First-principles data

| Formula | Symmetry | experimental value | Functional | Result |
|---|---|---|---|---|
| tetragonal CeAl₄ intermetallic | I4/mmm, No. 139 | - | DFT-r2SCAN | largest site-resolved magnetic moment 0.97 μ_B; μ_0M 0.12 T; spin polarization ratio at the Fermi energy (absolute value) 32 % |
| cubic ThPaSbTe | F-43m, No. 216 | - | r²SCAN+rVV10 | largest site-resolved magnetic moment 1.41 μ_B; μ_0M 0.00 T; spin polarization ratio at the Fermi energy (absolute value) 0.0 %; ferromagnetic stabilization energy relative to the lowest competing magnetic order -190.9 meV per magnetic atom |
| orthorhombic molybdenum iridium silicide MoIrSi | Pnma, No. 62 | - | DFT-r2SCAN | largest site-resolved magnetic moment 0.61 μ_B; μ_0M 0.00 T; spin polarization ratio at the Fermi energy (absolute value) 0.0 %; ferromagnetic stabilization energy relative to the lowest competing magnetic order -10 meV per magnetic atom |
| trigonal Ti₂Cd₃ intermetallic | P-3m1, No. 164 | - | r²SCAN+rVV10 | largest site-resolved magnetic moment 0.52 μ_B; μ_0M 0.00 T; spin polarization ratio at the Fermi energy (absolute value) 0.0 %; ferromagnetic stabilization energy relative to the lowest competing magnetic order -8 meV per magnetic atom |
| monoclinic Cr₂O₃F | P2₁, No. 4 | - | r²SCAN+U | largest site-resolved magnetic moment 2.14 μ_B; μ_0M 0.98 T; spin polarization ratio at the Fermi energy (absolute value) 100 %; ferromagnetic stabilization energy relative to the lowest competing magnetic order 40.8 meV per magnetic atom |
| orthorhombic cesium iron oxide CsFeO₂ | Ima2, No. 46 | CsFeO2 (Pbca): ordered moment 3.9 μB (for Fe, neutron powder diffraction) | r²SCAN+U | largest site-resolved magnetic moment 3.67 μ_B; μ_0M 0.00 T; ferromagnetic stabilization energy relative to the lowest competing magnetic order -359 meV per magnetic atom |
| lepidocrocite (FeO(OH)) | Cmc2₁, No. 36 | FeO(OH) (Pnma): ordered moment 3.64 μB (for Fe, at 65 K, by neutron diffraction, on a powder); FeO(OH) (goethite, Pnma): saturation magnetisation 0.0025 T (weak parasitic ferromagnetism, approximate) | r²SCAN+U+rVV10 | largest site-resolved magnetic moment 3.97 μ_B; μ_0M 0.00 T; ferromagnetic stabilization energy relative to the lowest competing magnetic order -106 meV per magnetic atom |
| Mn2TiO6 | Pm | - | r²SCAN+rVV10 | largest site-resolved magnetic moment 2.52 μ_B; μ_0M 0.00 T; ferromagnetic stabilization energy relative to the lowest competing magnetic order -28 meV per magnetic atom |
| monoclinic barium bismuth nickel oxide BaBi₂NiO₆ | P2₁, No. 4 | - | r²SCAN+U | largest site-resolved magnetic moment 1.67 μ_B; μ_0M 0.00 T; ferromagnetic stabilization energy relative to the lowest competing magnetic order -29 meV per magnetic atom |
| orthorhombic LaVO₃ | - | ordered moment 1.3 μB (for V, roughly, by neutron scattering) | r²SCAN+rVV10 | largest site-resolved magnetic moment 1.44 μ_B; μ_0M 0.00 T; ferromagnetic stabilization energy relative to the lowest competing magnetic order -42 meV per magnetic atom |
| tetragonal KCr₂OF₅ | P4/mmm, No. 123 | - | PBE+U | largest site-resolved magnetic moment 2.22 μ_B; μ_0M 0.00 T; ferromagnetic stabilization energy relative to the lowest competing magnetic order -118 meV per magnetic atom |
| monoclinic manganese iron fluoride MnFeF₆ | C2/c, No. 15 | - | r²SCANh | largest site-resolved magnetic moment 4.07 μ_B; μ_0M 0.00 T; ferromagnetic stabilization energy relative to the lowest competing magnetic order -59 meV per magnetic atom |
| tetragonal cesium cobalt fluoride CsCoF₄ | P4/mmm, No. 123 | - | r²SCAN+U | largest site-resolved magnetic moment 3.08 μ_B; μ_0M 0.00 T; ferromagnetic stabilization energy relative to the lowest competing magnetic order -127.8 meV per magnetic atom |
| monoclinic MnCrO₂(OH)₂ | P2₁/c, No. 14 | - | r²SCAN+U | largest site-resolved magnetic moment 3.46 μ_B; μ_0M 1.27 T; ferromagnetic stabilization energy relative to the lowest competing magnetic order 10 meV per magnetic atom |
| Co2Ge3Se8 | I-4 | - | DFT-r2SCAN | largest site-resolved magnetic moment 2.24 μ_B; μ_0M 0.00 T; ferromagnetic stabilization energy relative to the lowest competing magnetic order -119 meV per magnetic atom |
| triclinic copper magnesium oxide Cu₃Mg₂O₆ | P1, No. 1 | - | DFT-r2SCAN | largest site-resolved magnetic moment 0.57 μ_B; μ_0M 0.00 T; ferromagnetic stabilization energy relative to the lowest competing magnetic order -11 meV per magnetic atom |